Compound	Symmetry	Case	experiment	Functional	Remark	Result
InAlSb2	R3m	Al on In's site, in the growth that favours it most	-	r2SCAN+rVV10 with HSE06 band edges	-	formation energy with Fermi level in mid gap -0.04 eV
Fe5Ge	P-3m1	-	-	optPBE-vdW	-	density of states within about 0.2 eV of the Fermi level 0.891 states/eV per atom; spin polarisation near the Fermi level -22.99 %; largest spin moment on one atom 2.415 μB
RaMgPH	P3m1	(0001) in-plane biaxial strain of +1%, no out-of-plane cell relaxation	-	HSEsol	-	lowest optical phonon at the zone centre (negative if imaginary) 122.0 cm⁻¹
Sc2Zn3In3	P-6m2	-	-	r2SCAN meta-GGA	-	volume 19.5 Å³/atom
Rb2VO(P2O7)	P212121	-	-	r2SCAN+U	-	hole mass (along b) 11 m_e
tetragonal MgF2(100)/rhombohedral Bi2Te3(0001) junction	-	-	-	r2SCAN+rVV10	-	work of separation 0.17 J/m²; shortest distance across 3.19 Å; interface dipole -0.02 eV
Y2Zr3Si4	P21/c	-	-	r2SCAN meta-GGA	-	absorption of a small sphere in water (400 to 700 nm) 14 μm²/μm³; absorption of a small sphere in water (700 to 1350 nm) 6.9 μm²/μm³
Co8RuS8	Fm-3m	-	-	r2SCAN meta-GGA	-	elastic constant (C11) 260 GPa; elastic constant (C12) 56.8 GPa; elastic constant (C44) 69.4 GPa
Rb2FeI4	P21	-	-	r2SCAN meta-GGA	-	lattice constant a 7.789 Å; lattice constant b 8.295 Å; lattice constant c 10.34 Å
TiNiAl	P-62m	-	-	r2SCAN meta-GGA	-	mean Bader charge (Ti) 1.35 e; mean Bader charge (Ni) -2.67 e; mean Bader charge (Al) 1.31 e
lead(II) oxide	Aem2	-	-	HSE06 hybrid DFT	-	calculated layer band gap 3.48 eV
ordered YGa1.5Al1.5	R-3m	-	-	r2SCAN meta-GGA	metallic, and in good metals electrons carry most of the heat	bulk over shear modulus 1.63; longitudinal sound speed 5.11 km/s; transverse sound speed 2.97 km/s; mean sound speed 3.30 km/s; Debye temperature 366 K; minimum lattice thermal conductivity 0.86 W/(m K)
Ti3Mn2Ru	P4/mmm	-	-	r2SCAN meta-GGA	-	states at the Fermi level per eV per atom of its element (Ti 3d) 0.45; states at the Fermi level per eV per atom of its element (Mn 3d) 0.79; states at the Fermi level per eV per atom of its element (Ru 4d) 0.16
largely disordered Lu3Zn on a-Al2O3	-	-	-	r2SCAN with HSE06 band edges	a learned potential made the glass; doubtful	hole barrier 5.252 eV
cubic GeTe(100)/cubic AlAs(110) heterojunction	-	-	-	r2SCAN+rVV10 with HSE06 band edges	-	valence offset (film less substrate) 0.545 eV; conduction offset (film less substrate) -1.15 eV
trigonal Nd2O2Se(0001)/zircon GdVO4(110) junction	-	-	-	r2SCAN+rVV10	-	work of separation 0.92 J/m²; shortest distance across 2.13 Å; interface dipole -0.82 eV
SrIrZn2	R3m	-	-	r2SCAN meta-GGA	-	field gradient Vzz (Sr) -8.62 ×10²¹ V/m²; field gradient's asymmetry (Sr) 0.00; quadrupole coupling size (Sr) 63.5 MHz; highest NQR line (Sr) 10.6 MHz
AuRhF6	C2/m	-	-	r2SCAN+rVV10	-	field gradient Vzz (Rh) 7.31 ×10²¹ V/m²; field gradient's asymmetry (Rh) 0.92
BiSc3S6	P21/m	-	-	strained cells' stresses (r2SCAN)	-	longitudinal modulus, as AMSET was given it 122 GPa
La2MnVO6	P21/c	-	-	r2SCAN+U and HSE06	-	strongest infrared line 365 cm-1; strongest infrared line's intensity 1311 km/mol; total infrared intensity 12492 km/mol; highest polar longitudinal frequency 673 cm-1
SrAg2SiS3Se	P1	-	-	GGA-PBEsol	-	lowest optical phonon at the zone centre (negative if imaginary) 43.39 cm⁻¹
Fr2RaNb2O7	C2/m	-	-	r2SCAN meta-GGA	-	elastic constant (C44) 23.9 GPa; elastic constant (C55) 23.5 GPa; elastic constant (C66) 8.5 GPa; elastic constant (C15) -3.1 GPa; elastic constant (C25) 0.2 GPa; elastic constant (C35) 0.1 GPa
C9H10N2	P21	-	-	r2SCAN+rVV10	-	electron mass (at 19° from the normal to the ab plane) 1.0 m_e; electron mass (along b) 1.7 m_e; electron mass (at 19° from a) 2.2 m_e
LiBeN	P21/c	Co substitutional on Li (Co_{Li})	-	r2SCAN with HSE06 band edges	-	zero phonon line (hole capture at charge 0) 2.09 eV; relaxation energy (hole capture at charge 0) 0.82 eV; mean phonon energy (hole capture at charge 0) 68 meV; lower bound on the Huang Rhys factor (hole capture at charge 0) 12.1; classical barrier to nonradiative capture (hole capture at charge 0) 0.49 eV; emission peak if radiative (hole capture at charge 0) 1.27 eV
BaAl2O(BO3)2	R32	-	optical gap = 6.19 eV	r2SCAN meta-GGA	-	r2SCAN gap without the coupling 5.27 eV
La2IrPdAg	P4/nmm	-	-	r2SCAN meta-GGA	-	states at the Fermi level per eV per atom of its element (La 5d) 0.40; states at the Fermi level per eV per atom of its element (La 4f) 0.041; states at the Fermi level per eV per atom of its element (Ir 5d) 0.093; states at the Fermi level per eV per atom of its element (Pd 4d) 0.073; states at the Fermi level per eV per atom of its element (Ag 4d) 0.027
hcp aluminum	-	-	Al (Fm-3m): longitudinal speed of sound = 6.36 km/s (polycrystal, commercial purity foil, ultrasonic velocity), transverse speed of sound = 3.04 km/s (298 K), mean speed of sound = 3.42 km/s (Debye average of CRC Handbook measured speeds); Al (fcc, Fm-3m): Debye temperature = 390 K (calorimetric)	r2SCAN meta-GGA	metallic, and in good metals electrons carry most of the heat	electronic thermal conductivity by Wiedemann Franz at 300 K 300 W/(m K); bulk over shear modulus 3.08; longitudinal sound speed 6.75 km/s; transverse sound speed 3.21 km/s; mean sound speed 3.61 km/s; Debye temperature 427 K; minimum lattice thermal conductivity 1.2 W/(m K)
MgSnBr6	R-3	-	-	GGA-PBEsol	-	volume 28.0 Å³/atom
SrCuF4	I4/mcm	-	-	r2SCAN+U	without scattering by spins	lattice thermal conductivity along a at 300 K by the Boltzmann equation in r2SCAN+U 3.28 W/(m K); lattice thermal conductivity along b at 300 K by the Boltzmann equation in r2SCAN+U 3.28 W/(m K); lattice thermal conductivity along c at 300 K by the Boltzmann equation in r2SCAN+U 3.34 W/(m K); lattice thermal conductivity in its best direction at 300 K by the Boltzmann equation in r2SCAN+U 3.34 W/(m K); mean lattice thermal conductivity with one isotope of each element at 300 K by the Boltzmann equation in r2SCAN+U 3.30 W/(m K)
Ba(VO)2(HSeO3)2(SeO3)2	P21/c	-	-	r2SCAN+U	-	gap slope with pressure -19.3 meV/GPa; calculated gap slope with log volume 0.82 eV; calculated least direct gap slope with log volume 0.82 eV; log moment slope with log volume 0.19; hydrostatic bulk modulus 42.4 GPa
PtSSe on ZrSe2	-	-	-	r2SCAN+rVV10	-	binding energy 14.6 meV/Å²; spacing 3.43 Å; interface dipole -0.0833 eV
Lu4N2TeSSe	Cm	-	-	rev-vdW-DF2	doubtful: it includes the strain energy of another functional's geometry	energy of mixing from Lu4N2S2Se and Lu4N2Te2Se in the C2/m structure 22.08 meV/atom